Calculated properties

r²SCAN predicts that Fe2Ir [No. 63] has a volume of 13.0 Å³ per atom. r2SCAN+rVV10 gives HgScTc2O8 [No. 164] a volume of 18.4 Å³ per atom. r2SCAN+rVV10 predicts that WMo3Se4S4 [P3m1] has a volume of 19.3 Å³ per atom. r2SCANh gives antiferroelectric lead zirconate a volume of 14.3 Å³ per atom. Experiment gives it a volume of 14.27 Å³/atom (100 K, diffraction). r²SCAN predicts that TaIr2Cu [No. 139] has a volume of 14.4 Å³ per atom. r²SCAN gives Fe3CoNi12 [P4/mmm] a volume of 10.8 Å³ per atom. r²SCAN gives Ba3Ga2O6 [No. 139] a volume of 15.4 Å³ per atom. r2SCAN+rVV10 gives C9H10BF3N3P [No. 4] a volume of 10.1 Å³ per atom. r²SCAN predicts that Li2ZnGeS4 [Pc] has a volume of 20.1 Å³ per atom. In experiments on it, the volume is 19.84 Å³/atom (296 K, diffraction). r²SCAN gives Na3InF6 [R-3] a volume of 14.0 Å³ per atom. r²SCAN gives Pt3AuZn2 [P4/mmm] a volume of 14.9 Å³ per atom. GGA-PBEsol predicts that BaAlGaPo4 [I222] has a volume of 36.1 Å³ per atom. r²SCAN predicts that scheelite-type NaLaMo2O8 [I-4] has a volume of 13.8 Å³ per atom. r²SCAN predicts that BaSr3Zn2 [P4mm] has a volume of 38.9 Å³ per atom. r2SCAN+rVV10 predicts that Pb3SnO6 [No. 148] (+1% uniaxial strain along [11-20]) has a volume of 14.3 Å³ per atom. r2SCANh predicts that CaZnTi2O6 [No. 105] has a volume of 10.4 Å³ per atom. DFT-LDA gives CdHg3S3Te [R3m] a volume of 27.0 Å³ per atom. r²SCAN predicts that Cs2NaInBr2Cl4 [No. 139] has a volume of 31.4 Å³ per atom. GGA-PBEsol predicts that Be3Cd2Zn2Te7 [No. 160] has a volume of 27.0 Å³ per atom. r²SCAN predicts that hexagonal beryllium nitride has a volume of 6.8 Å³ per atom. As measured, Be3N2 (Ia-3) has a volume of 6.75 Å³/atom (diffraction). r2SCAN-L gives AgCu2InBi2 [No. 115] a volume of 22.7 Å³ per atom. PBEsol+D3 gives cubic CsPbCl3 [Pm-3m] a volume of 34.8 Å³ per atom. In the lab, CsPbCl3 (Pm-3m) shows a volume of 35.22 Å³/atom (diffraction). r2SCAN+rVV10 predicts that CsTb5S8 [No. 12] has a volume of 27.2 Å³ per atom. r²SCAN predicts that Pr2(HPO3)3·H2O [P21/c] has a volume of 12.1 Å³ per atom. Experiment gives Pr2(HPO3)3·H2O (P21/c) a volume of 11.87 Å³/atom (diffraction).